DFT results

We ran LDA on LiH [Fm-3m] (at 10 GPa) and found that its mean coefficient of linear thermal expansion at T = 300 K is 12.26 10⁻⁶/K, its Grüneisen γ(300 K) is 0.910, its molar heat capacity at constant pressure and 300 K is 22.04 J/(mol K) and its entropy at 298.15 K is 12.998 J/(mol K). In experiments on LiH (Fm-3m) at ambient pressure, the heat capacity is 6.68 cal/(mol K) (298 K). In experiments on LiH (NaCl type, Fm-3m) at ambient pressure, the linear thermal expansion coefficient is 36.1 10⁻⁶/K (293 K, true coefficient, dilatometry). In experiments on LiH (cubic, Fm-3m) at ambient pressure, the standard entropy is 20 J/(mol K). We ran PET-OMAD-S (machine-learned potential) on CaAl2Si2 [P-3m1] and found that its entropy at 298.15 K is 126.15 J/(mol K). When hexagonal close-packed Tc is calculated with PET-OMAD-S (machine-learned potential), the lowest optical phonon frequency at Γ (imaginary shown as negative) is 129.4 cm-1, the mean coefficient of linear thermal expansion at T = 300 K is 8.313 10⁻⁶/K, the linear thermal expansion coefficient perpendicular to the c axis at 300 K is 8.948 10⁻⁶/K, the linear expansion coefficient α_∥c at 300 K is 7.042 10⁻⁶/K, the Grüneisen γ(300 K) is 2.453 and the molar heat capacity at constant pressure and 300 K is 24.07 J/(mol K). In experiments on Tc (P63/mmc), the linear thermal expansion coefficient is 8.175 10⁻⁶/K (293 K, selected value quoted from Arblaster), the linear thermal expansion coefficient is 8.18 10⁻⁶/K (at 293 K), the linear thermal expansion coefficient is 7.06 10⁻⁶/K (hcp, along c) and the heat capacity is 24 J/(mol K) (298 K). When ZrW2 [Fd-3m] is calculated with PET-OMAD-S (machine-learned potential), the lowest optical phonon frequency at Γ (imaginary shown as negative) is 140.2 cm-1, the mean coefficient of linear thermal expansion at T = 300 K is 4.144 10⁻⁶/K, the Grüneisen γ(300 K) is 1.194, the molar heat capacity at constant pressure and 300 K is 71.67 J/(mol K) and the entropy at 298.15 K is 102.48 J/(mol K). When the magnesium ruthenium boride MgRuB [No. 62] is calculated with a learned potential, quasi-harmonic to first order, at constant pressure, on a structure that the potential relaxed and DFT didn't, the molar heat capacity C_p at 300 K using a machine-learning force field is 62.7 J/(mol K). We ran PET-MAD, harmonic (on a structure that the potential relaxed and DFT didn't) on the Sr-Ni-Pb-Sn compound SrNiPbSn [No. 63] and found that its upper edge divided by lower edge of the lowest-frequency gap in the phonon spectrum computed with a machine-learning force field (1 without a gap) is 1.15, its zero-point energy from a machine-learned potential is 20.2 meV atom⁻¹, its vibrational contribution to the entropy at T = 298 K (ML potential) is 180.0 J/(mol K) and its harmonic heat capacity at 298 K by a learned potential is 97.2 J/(mol K). When Heusler LiPd2Ga [Fm-3m] is calculated with PBEsol, quasi-harmonic to first order, at constant pressure, with the electrons' part, if any, the PBEsol specific heat at constant pressure at 300 K is 94.0 J/(mol K). We ran PET-OMAD-S (machine-learned potential) on Na [No. 229] (under 4 GPa) and found that its mean coefficient of linear thermal expansion at T = 300 K is 24.06 10⁻⁶/K, its Grüneisen γ(300 K) is 0.986, its molar heat capacity at constant pressure and 300 K is 24.70 J/(mol K) and its entropy at 298.15 K is 41.48 J/(mol K). Experimentally, Na (Im-3m) at ambient pressure has a linear thermal expansion coefficient of 71 10⁻⁶/K (253 to 373 K), a Grüneisen parameter of 1.21, a heat capacity of 28.4 J/(mol K) (293 K) and a standard entropy of 51.21 J/(mol K) (298 K). We ran PBE on cubic diamond (C) (under 8 GPa) and found that its mean coefficient of linear thermal expansion at T = 300 K is 0.983 10⁻⁶/K, its Grüneisen γ(300 K) is 0.744, its molar heat capacity at constant pressure and 300 K is 6.177 J/(mol K) and its entropy at 298.15 K is 2.335 J/(mol K). Measurements on C (diamond, Fd-3m) at ambient pressure find a linear thermal expansion coefficient of 1 10⁻⁶/K (300 K, type IIa), a Grüneisen parameter of 1.1 (298 K, from expansion), a heat capacity of 6.11 J/(mol K) (300 K, type IIa) and a standard entropy of 0.5829 cal/(mol K) (298 K). When chalcopyrite CuAlS2 is calculated with PET-OMAD-S (machine-learned potential), the mean coefficient of linear thermal expansion at T = 300 K is 6.444 10⁻⁶/K, the Grüneisen γ(300 K) is 0.846, the molar heat capacity at constant pressure and 300 K is 87.16 J/(mol K) and the entropy at 298.15 K is 108.60 J/(mol K). We ran PBE on rock-salt HfC and found that its mean coefficient of linear thermal expansion at T = 300 K is 5.715 10⁻⁶/K, its Grüneisen γ(300 K) is 1.634, its molar heat capacity at constant pressure and 300 K is 38.50 J/(mol K) and its entropy at 298.15 K is 40.46 J/(mol K). In the lab, it shows a linear thermal expansion coefficient of 6.4 10⁻⁶/K (cubic, 298 to 1273 K), a heat capacity of 36.2 J/(mol K) (ceramic) and a standard entropy of 41.21 J/(mol K) (298 K). When the Mg-Pd-Sn compound MgPdSn [No. 216] is calculated with r2SCAN, harmonic, at constant volume, the C_v (r2SCAN, harmonic, T = 298 K) is 71.4 J/(mol K). When the Sc-Pd-In compound ScPd2In [No. 225] is calculated with a learned potential, harmonic, at constant volume, on a structure that the potential relaxed and DFT didn't, the harmonic heat capacity at 298 K by a learned potential is 95.6 J/(mol K). When GdIrSiH2 [No. 194] (element: H) is calculated with a learned potential, harmonic, at constant volume, on a structure that the potential relaxed and DFT didn't, the harmonic heat capacity at 298 K by a learned potential is 79.0 J/(mol K). When CsAl2OF5 [No. 119] (temperature: 300) is calculated with self-consistent phonons (a learned potential corrected by r2SCAN, on DFT's structure as the potential relaxed it when warm), the F_vib(300 K, SCPH, r2SCAN-corrected MLIP) is 34.0 meV atom⁻¹, the vibrational entropy at 300 K from SCPH with an r2SCAN-corrected machine-learning potential is 185.4 J/(mol K) and the temperature above which the structure is dynamically stable by SCPH with a machine-learning potential corrected to r2SCAN is 0.0 K. When wulfenite (PbMoO4) is calculated with PBEsol, the lowest optical phonon frequency at Γ (imaginary shown as negative) is 63.72 cm-1, the mean coefficient of linear thermal expansion at T = 300 K is 15.74 10⁻⁶/K, the Grüneisen γ(300 K) is 1.573, the molar heat capacity at constant pressure and 300 K is 120.66 J/(mol K) and the entropy at 298.15 K is 159.48 J/(mol K). In experiments on it, the linear thermal expansion coefficient is 18.7 10⁻⁶/K (powder, 298 to 1173 K, high-temperature X-ray diffraction), the Grüneisen parameter is 1.362 (298 K, Hill average from single-crystal elastic constants, ultrasonic pulse), the heat capacity is 119.7 J/(mol K) (298.15 K, evaluated compilation) and the standard entropy is 166.1 J/(mol K) (298.15 K, evaluated compilation).